DFT results

Q: What does r²SCAN give for monoclinic LiSrRu₂O₈ (C2/m, #12)?
A: The energy above the convex hull is 96 meV/atom, the cohesion energy is 4.67 eV atom⁻¹, the DOS at the Fermi level is 0.32 per eV per atom, the unenhanced Sommerfeld coefficient γ is 9.0 mJ/(mol K²) and the calculated density is 3.96 g/cm^3.

Task: estimate the r2SCAN+rVV10 result for Cu2InTe2S (Cc).
Answer: energy above the convex hull 34 meV/atom, cohesion energy 3.48 eV atom⁻¹, DOS at the Fermi level 0.49 per eV per atom, unenhanced Sommerfeld coefficient γ 6.96 mJ/(mol K²), calculated density 5.92 g/cm^3 and formation enthalpy with spin-orbit coupling -0.308 eV atom⁻¹

Q: What does r²SCAN give for Pb-alloyed FeSn₂ (Pb site fraction 2/16 on the Sn sublattice)?
A: The volume change on formation from the elements is -12.29 %, the heat of formation (ΔH_form) is 0.1012 eV/atom and the E(compound) − E(competing phases) is 0.1012 eV/atom.

Task: estimate the PBEsol+DMFT result for WPt6Ni (P4/mmm).
Answer: electronic heat capacity coefficient 30.856 mJ/(mol K²)

Q: What does r2SCAN, harmonic give for SrYCuS3 (Pnma)?
A: The first phonon band gap edge ratio from r2SCAN (upper/lower, 1 when there is no gap) is 1.07, the r2SCAN zero-point vibrational energy is 33.6 meV/atom and the phonon entropy at 298 K calculated with r2SCAN is 192.6 J/(mol K).

Q: What does r²SCAN give for orthorhombic La₃GaGe (Pmmn, #59)?
A: The energy above the convex hull is 77 meV/atom, the cohesion energy is 4.38 eV atom⁻¹, the DOS at the Fermi level is 0.66 per eV per atom, the unenhanced Sommerfeld coefficient γ is 7.75 mJ/(mol K²) and the calculated density is 6.33 g/cm^3.

Task: estimate the r²SCAN result for tetragonal BNbO₄ (I4₁/amd, #141).
Answer: softest optical mode frequency at q = 0 (negative if unstable) 152.0 1/cm, average linear thermal expansion coefficient at room temperature 3.153 ×10⁻⁶ K⁻¹, linear thermal expansion coefficient perpendicular to the c axis at room temperature 3.303 ×10⁻⁶ K⁻¹, linear thermal expansion coefficient parallel to the c axis at room temperature 2.852 ×10⁻⁶ K⁻¹, Grüneisen parameter at room temperature 0.930 and heat capacity at room temperature under constant pressure 89.52 J/(mol K)

Q: What does r²SCAN give for orthorhombic Sc₂Pt₄AlSi (Amm2, #38)?
A: The energy above the convex hull is 42 meV/atom, the cohesion energy is 6.09 eV atom⁻¹, the DOS at the Fermi level is 0.27 per eV per atom, the unenhanced Sommerfeld coefficient γ is 5.12 mJ/(mol K²), the calculated density is 11.92 g/cm^3 and the formation enthalpy with spin-orbit coupling is -1.191 eV atom⁻¹.

Q: What does r²SCAN give for FePd3Al4 (P4/mmm)?
A: The energy above the convex hull is 36 meV/atom, the cohesion energy is 4.64 eV atom⁻¹, the DOS at the Fermi level is 0.35 per eV per atom, the unenhanced Sommerfeld coefficient γ is 6.56 mJ/(mol K²) and the calculated density is 7.34 g/cm^3.

Task: estimate the r²SCAN result for hexagonal ScNi₃Al₂ (P6/mmm, #191).
Answer: energy above the convex hull 76 meV/atom, cohesion energy 4.76 eV atom⁻¹, DOS at the Fermi level 0.45 per eV per atom, unenhanced Sommerfeld coefficient γ 6.30 mJ/(mol K²) and calculated density 5.51 g/cm^3

Q: What does r2SCAN+rVV10, quasi-harmonic to first order, at constant pressure, with the electrons' part, if any give for tetragonal Zn₂GeS₄ (I4̄2m, #121)?
A: The r2SCAN isobaric heat capacity at room temperature is 156.1 J/(mol K).

Task: estimate the r²SCAN result for cubic Sc₁₂Ni₆Al (Im3̄, #204).
Answer: energy above the convex hull 22 meV/atom, cohesion energy 4.56 eV atom⁻¹, DOS at the Fermi level 0.91 per eV per atom, unenhanced Sommerfeld coefficient γ 40.5 mJ/(mol K²) and calculated density 4.21 g/cm^3

Experiment gives NbGe2 (P6222) a Sommerfeld coefficient of 7.35 mJ/(mol K²) (by heat capacity, on a single crystal).
Task: estimate the PBEsol+DMFT result for CrSi2-type NbGe₂.
Answer: electronic heat capacity coefficient 4.041 mJ/(mol K²)

Q: What does r²SCAN give for orthorhombic Ba₂Au₃Ge₅ (Ibam, #72)?
A: The energy above the convex hull is 11 meV/atom, the cohesion energy is 3.87 eV atom⁻¹, the DOS at the Fermi level is 0.31 per eV per atom, the unenhanced Sommerfeld coefficient γ is 7.3 mJ/(mol K²), the calculated density is 8.96 g/cm^3 and the formation enthalpy with spin-orbit coupling is -0.509 eV atom⁻¹.

Q: What does r²SCAN give for monoclinic Hf₂GaGe (P2₁/m, #11)?
A: The energy above the convex hull is 0.0 meV/atom, the cohesion energy is 5.56 eV atom⁻¹, the DOS at the Fermi level is 0.35 per eV per atom, the unenhanced Sommerfeld coefficient γ is 3.32 mJ/(mol K²), the calculated density is 11.39 g/cm^3 and the formation enthalpy with spin-orbit coupling is -0.697 eV atom⁻¹.

Task: estimate the r²SCAN result for cubic Sc₆Ir₇Al₁₆ (Fm3̄m, #225).
Answer: energy above the convex hull 6 meV/atom, cohesion energy 5.48 eV atom⁻¹, DOS at the Fermi level 0.47 per eV per atom, unenhanced Sommerfeld coefficient γ 31.9 mJ/(mol K²), calculated density 7.29 g/cm^3 and formation enthalpy with spin-orbit coupling -0.947 eV atom⁻¹